Simulation summary

Compound	Space group	Functional	Result	expt.
BaZn intermetallic	Pm-3m	r2SCAN+rVV10	formation energy from the elements -0.15 eV per atom	-
Cs2RbYF6	Fm-3m	r²SCAN	volume 22.5 Å^3/atom	volume 22.29 Å³/atom (diffraction)